Calculated properties

Crystal	Symmetry	System	Method	Remark	V/N [A^3/atom]	experiment
ordered CdS0.5Te0.5	Pmn21	at 2 GPa	HSE06	-	29	-
BaMg2AuSi	Fmm2	-	PET-MAD-S 1.6 (machine-learned potential)	-	24	-
Y2Si2O7	P21/m	-0.5% biaxial strain in the (010) plane	r2SCAN	-	13	unstrained Y2Si2O7 (P21/m): volume = 12.79 Å³/atom (diffraction)
MgZn3O4	P-4m2	+2% biaxial strain in the (001) plane	rigid-ion Morse (force field)	-	12	-
Ba3ScIr2O9	P-3m1	-	r2SCAN	-	13	-
Y6MnSn2	P-62m	-	r2SCAN	-	29	-
NiB4O7	P6522	-	r²SCAN+U	-	8	-
NbSbF10	P-1	-	r²SCAN+rVV10	-	14	volume = 15.69 Å³/atom (diffraction)
MgScHf	P3m1	-	r2SCAN	-	23	-
C2H5ClN4	P21/c	-	r²SCAN+rVV10	-	11	volume = 11.15 Å³/atom (293 K, diffraction)
TeOS	P21/m	-	MACE-MPA-0+D3(BJ) (machine-learned potential)	doubtful: it relaxed to a cell whose proportions differ from the given one's by over 8%	20	-
HfVGa	I4/mmm	-	r2SCAN	-	17	-
Ba2Pd4Zn3Ga	P-4m2	-	PBEsol	-	20	-
ZrGeO4	I41/amd	-1% biaxial strain in the (001) plane	PET-MAD-S 1.6 (machine-learned potential)	-	12	unstrained ZrGeO4 (I41/a): volume = 10.41 Å³/atom (diffraction)
BaAlGe	P63/mmc	-	r2SCAN	-	28	-
Pd2GaAl4	R-3m	-	r2SCAN	-	18	-
AlBSb2	R3m	+1.5% biaxial strain in the (10-10) plane	r2SCAN	-	24	-
infinite-layer LaNiO2	-	at 10 GPa	HSEsol	-	12	-
Y2Pt3Pd3	Pmmm	+2% biaxial strain in the (001) plane	r2SCAN	-	17	-
ordered Sr0.5Ca0.5Co2C2	I422	-	MACE-MPA-0 (machine-learned potential)	-	15	-
β-silver gallium oxide	-	-	r2SCAN	-	14	volume = 13.59 Å³/atom (293 K, diffraction)
AgCuF6	P312	-	r2SCAN	-	12	-
Ni2Au	P-3m1	-	PBEsol	-	13	-
RuIn3	P42/mnm	-	r²SCAN+rVV10	-	22	-
Sr3Pd2Zn3	Cmcm	-	r2SCAN	-	25	-
sodium peroxide (NaO)	P42/mnm	-	MACE-MPA-0 (machine-learned potential)	-	15	NaO (P-62m): volume = 12.40 Å³/atom (diffraction)
TiCoPt6	P4/mmm	-	r2SCAN	-	15	-
Li4Au2Te3	P-3m1	-	r²SCAN+D4	-	23	-
SrCa5	Amm2	-	r2SCAN	-	45	-
CrCu3Te4	P-43m	-	PBEsol	-	25	-
Hf2Nb2CN3	Cmmm	-	r2SCAN	-	11	-
Sr2IrGa	R3m	-	r2SCAN	-	33	-